Calculated properties

formula; space group; case; measured; functional; remark; result
BrClHg; Pnma; -; BrClHg (phase not stated): density = 5.72 g/cm³; r²SCAN+D4; -; mass density 5.76 g cm⁻³
NH4(Cl2)2Cl; I-42m; -; -; HSE; -; calculated band-gap energy 3.75 eV
ordered Sr0.75Ca1.25HfO4; C2; gap: G0W0, wavelength: 589, thickness: 500; -; an independent-particle absorption spectrum (r²SCAN, shifted to G0W0's gap); -; "calculated blueshift of the optical absorption onset from the electronic band gap 0.33 eV; real refractive index (589 nm) 1.82; birefringence (λ = 589 nm) 0.011"
NbZrTi2N4; P4/mmm; -; -; GGA-PBEsol; -; volume 10.3 Å³ per atom
AuBi2IrLa2; P-4m2; -; -; r²SCAN; -; "mass density 10.62 g cm⁻³; formation energy with respect to competing phases 68 meV per atom; cohesion energy 4.71 eV/atom; DOS at EF 0.01 per eV per atom"
CsCuSe; Cmcm; -; -; HSE; -; calculated band-gap energy 2.65 eV
TaNbP2; Pc; -; -; PET-OMAD-S (machine-learned potential); -; "arithmetic mean of the Voigt and Reuss shear moduli 101.2 GPa; E_Hill 257.6 GPa; highest Gamma-point phonon wavenumber of the calculated cell 396.8 1/cm; energy relative to the composition-weighted average of NbP and TaP in their I41md forms -2.270 meV per atom; ν_VRH 0.273; longitudinal acoustic velocity (polycrystalline average) 6.005 km/s"
double perovskite Cs2NaSbCl6; Fm-3m; -; -; r²SCAN; -; formation enthalpy -1.80 eV/atom
F3MgNa; P4/mbm; -; F3MgNa (neighborite, Pnma): density = 3.058 g/cm³ (X-ray density); r²SCAN; -; "mass density 3.06 g cm⁻³; formation energy with respect to competing phases 20 meV per atom; cohesion energy 4.58 eV/atom"
Cu2MoTi; P4mm; -; -; MACE-MPA-0 (machine-learned potential); without LO-TO splitting; maximum zone-center phonon frequency (no LO-TO splitting) 255 1/cm
polar orthorhombic O2Zr; -; temperature: 300; -; r²SCAN; -; "largest principal value of the r2SCAN BTE lattice thermal conductivity tensor at 300 K 10.41 W/mK; lowest principal lattice thermal conductivity at 300 K from the phonon Boltzmann equation with r2SCAN force constants 7.96 W/mK; κph anisotropy ratio (max/min, 300 K, r2SCAN-BTE) 1.31; direction-averaged phonon thermal conductivity of the isotopically pure crystal at 300 K from the Boltzmann transport equation with r2SCAN 9.13 W/mK; mean relative phonon linewidth at 300 K (BTE, r2SCAN) 1.8 %; relative coherence contribution to the lattice thermal conductivity at 300 K (BTE, r2SCAN) 5 %"
MnNa2O4; Cmcm; -; -; r²SCAN+U; -; "mass density 2.91 g cm⁻³; formation energy with respect to competing phases 60 meV per atom"
CrTiO3; Pnma; -; -; r²SCAN+U; -; "maximum local magnetic moment 2.40 Bohr magnetons; magnetisation μ0M 0.00 T; min(E_non-FM) − EFM -6 meV per magnetic atom"
ordered AlAs0.5Sb0.5; P-4m2; under an applied pressure of 4 GPa; -; r²SCAN; -; calculated band-gap energy 1.08 eV
PtS; P42/m; -; PtS (P42/mmc): optical gap = 1.4 eV (at an unstated temperature, by diffuse reflectance); HSE; -; calculated minimum direct band gap 1.38 eV
wurtzite InN; P63mc; -0.75% biaxial strain in the (10-10) plane; -; GFN1-xTB (tight binding); -; "E_strained − E_unstrained 0.780 meV per atom; mean biaxial stress (tension positive) -0.967 GPa"
BSe2Ta2; P-3m1; -; -; GGA-PBE; -; "mass density 8.91 g cm⁻³; formation energy with respect to competing phases 5 meV per atom; cohesion energy 6.37 eV/atom; DOS at EF 0.37 per eV per atom"
BeSe2Zn; R3m; biaxially strained by +1% in the (0001) plane; -; GGA-PBEsol; -; "frequency of the lowest Γ-point optical mode (negative values denote imaginary frequencies) 73.01 1/cm; orientation-averaged phonon thermal conductivity at 300 K 21.46 W/mK; basal-plane (⊥ c) lattice thermal conductivity at T = 300 K 23.03 W/mK; κL,c(300 K) 18.32 W/mK; average κL at 300 K (isotopically pure) 23.53 W/mK"
B2K3O6Y; Pnnm; -; -; r²SCAN; -; "high-frequency dielectric constant ε∞ 2.70; wavenumber of the lowest optical phonon at the Γ point 32 1/cm; highest phonon frequency at Γ with the non-analytical term correction 1339 1/cm; mean infrared-active phonon frequency 127 1/cm"
F5PbY; P21/m; -; -; r²SCAN+rVV10; -; "mass density 6.92 g cm⁻³; formation energy with respect to competing phases 53 meV per atom; cohesion energy 5.37 eV/atom"
wurtzite InSb; -; starting prototype: wurtzite; InSb (F-43m): formation enthalpy = -30.5 kJ/mol (298.15 K); PET-OMAD-S (machine-learned potential); -; formation enthalpy -0.07 eV/atom
La3Tl; Pm-3m; -; -; r²SCAN; -; formation enthalpy -0.32 eV/atom
Li2LaO2(OH); P21/m; -; -; HSE06, of the electrons alone, at long wavelengths; -; "birefringence δ 0.178; refractive index 1.725"
rock-salt CTa; Fm-3m; -; -; r²SCAN; -; "r2SCAN logarithmically averaged phonon energy ħω_log 19.7 meV; London magnetic penetration depth of the defect-free crystal from r2SCAN 33 nm; r2SCAN superconducting coherence length in the clean limit 58 nm; Fermi-surface variation of the superconducting energy gap Δ calculated with r2SCAN 26 %; λ⟨ω²⟩ (r2SCAN) 1237 meV²"
AsMg3Sb; C2/m; -; -; DFT-LDA; -; electron effective mass 0.24 mₑ
O4Sb2Zn; P42/mbc; -; -; HSE; -; calculated band-gap energy 3.62 eV
Ba in a 8 nm thick Ga20In16N36 layer; -; -; -; VASP (PBE+U); -; "defect level position above Ev 1.021 eV; electron capture barrier height 0.0597 eV; log10 of the Shockley–Read–Hall lifetime -9.36 s"
AsMnNTh; P4/nmm; -; -; r²SCAN; -; "maximum local magnetic moment 3.89 Bohr magnetons; magnetisation μ0M 0.00 T; min(E_non-FM) − EFM -473 meV per magnetic atom"
langbeinite-type Be3F12K2Mg2; -; -; -; r²SCAN; -; formation enthalpy -3.56 eV/atom
Al2CuRh; P4/mmm; -; -; MACE-MPA-0 (machine-learned potential); without LO-TO splitting; maximum zone-center phonon frequency (no LO-TO splitting) 333 1/cm
HB3O5; P21; -; -; GGA-PBE; -; "mass density 2.91 g cm⁻³; cohesion energy 6.14 eV/atom"
CdO4Rb2Si; P21; -; -; r²SCAN; -; net magnetic moment μ 0.00 μ_B/atom